What is the electron affinity of N? It is zero or negative, since the atom doesn't bind an extra electron.